Calculations on Y2O2(SO4) (C2/c) with HSE06 yield a calculated E_g of 7.00 eV.

With r2SCAN, we obtain for ilmenite potassium metaantimonate a density of 4.51 g/cm^3, an energy relative to the most stable decomposition products of 6 meV per atom and an energy of cohesion of 4.16 eV atom⁻¹.

With RPBE, we obtain for Hf2Pd (I4/mmm) a V/N of 20.1 Å3/atom. Experiment gives it a volume of 19.48 Å³/atom (diffraction).

Calculations on caesium niobate (Pm-3m) with r2SCAN+rVV10 yield a V/N of 13.9 Å3/atom. Experimentally, CsNbO3 (P21/c) has a volume of 18.67 Å³/atom (diffraction).

With HSE06, we obtain for Rb3GeOS2 (C2/m) a calculated min. direct gap of 3.38 eV.

With r2SCAN, we obtain for Na7CdBC57 (P1) (metal: Na) a reduction potential vs. Na of 0.00 V, a gravimetric sodium storage capacity in the initial reduction step of 0 mAh/g, an oxidative stability limit versus sodium of 0.00 V and a gravimetric capacity from sodium released in the initial oxidation step of 102 mAh/g.

Calculations on Mo2Ta (I4/mmm) (on the lattice of WMo2) with PBEsol yield a Debye characteristic temperature from elastic data of 415.6 K.

Calculations on ZnTe (F-43m) with GW (G0W0 from PBE) yield a calculated E_g of 2.14 eV. Experiment gives it a band gap of 2.2 eV (cubic, 298 K).

With PBEsol, we obtain for Mg3STe2 (I-4m2) a static relative permittivity of 7.9.

Calculations on magnesium thioaluminate (Fd-3m) with PBE0@PBE yield a calculated smallest direct gap of 4.219 eV. Measurements on MgAl2S4 (Pnma) find an optical gap of 4.33 eV (at 13 K, by optical absorption, on a single crystal).

Calculations on thallous iodide (Cmcm) with r2SCAN yield a total magnetic moment per atom of 0.00 μ_B/atom.

Calculations on NaSi2As2 (C2/m) with r2SCAN yield a calculated min. direct gap of 1.51 eV.

Calculations on thallium bismuth disulfide (P63/mmc) with r2SCAN+rVV10, averaged at 300 K yield an average effective mass of holes of 0.26 m_e.

Calculations on CrSr3O5 (Pmmm) with r2SCAN+U yield a V/N of 13.9 Å3/atom.

With PBE, we obtain for IrTaSb (F-43m) a V/N of 20.4 Å3/atom.

Calculations on Mg2GeSiN4 (Pc) with GLLB-SC yield a direction-averaged hole mass m_h (harmonic mean) of 2.054 m_e.

With LDA, we obtain for a two-dimensional crystal of titanium(IV) selenide (two layers, parallel, Se over Ti) a DOS within ~0.2 eV of E_F of 0.303 states/eV per atom and an interlayer binding energy E_b of the two sheets of 0.217 J/m2.

Calculations on Ag2TlS2 (I4/mmm) with r2SCAN yield an energy width ΔE of the transparent range above the lowest plasmon resonance of 0.45 eV, a spectral width of the hyperbolic region of 0.00 eV, a C* of 9, a lightness L* of 54, a color coordinate a* of -7 and a CIE b* of -5.

With PBE, we obtain for CsYZnF6 (Imma) a density of 3.80 g/cm^3, an energy relative to the most stable decomposition products of 12 meV per atom and an energy of cohesion of 4.66 eV atom⁻¹.

With r2SCAN+D4, we obtain for Ge3Ir2Te3 (R-3) a heat of formation of -0.36 eV atom⁻¹.

With r2SCAN, we obtain for Ag2PtPd (R-3m) a density of 13.45 g/cm^3, an energy relative to the most stable decomposition products of 1 meV per atom, an energy of cohesion of 3.96 eV atom⁻¹ and a total density of states (TDOS) at E_F of 0.41 per eV per atom.

Calculations on SnRb2Po5 (I4/mcm) with r2SCAN+rVV10 yield a calculated E_g of 0.52 eV.

With r2SCAN, we obtain for CuZnAl (F-43m) a density of 5.57 g/cm^3, an energy of cohesion of 3.04 eV atom⁻¹ and a total density of states (TDOS) at E_F of 0.319 per eV per atom.

With r2SCAN, we obtain for osmium(VI) oxide (Pm-3m) a G-modulus of 129 GPa and a Young's modulus E of 332 GPa.

With r2SCAN, we obtain for Ti5As6 (P-31m) a total magnetic moment per atom of 0.00 μ_B/atom.

With r2SCAN, we obtain for germanium triphosphide (R-3m) a DOS within ~0.2 eV of E_F of 0.211 states/eV per atom.

With PBE+D3(BJ), we obtain for VWS2Te2 (P3m1) a total magnetic moment per atom of 0.12 μ_B/atom.

With PET-OMat-S+D3(BJ) (machine-learned potential), we obtain for a two-dimensional crystal of GeAsSe (Pnna) (1 layer) an energy of cleavage of 0.32 J/m2.

With r2SCAN+rVV10, we obtain for YRb3O3 (C2/m) a heat of formation of -2.12 eV atom⁻¹.

With HSE06, we obtain for KRbGe2Cl6 (P21/c) a calculated min. direct gap of 4.52 eV.

Calculations on Mo2V2O11 (C2) with r2SCAN, of the electrons alone, at long wavelengths yield a birefringence δ of 0.582 and a n of 2.354.

With r2SCAN, we obtain for Mn3SiN4 (I-42m) a density of 4.77 g/cm^3, an energy of cohesion of 4.90 eV atom⁻¹ and a total density of states (TDOS) at E_F of 0.248 per eV per atom.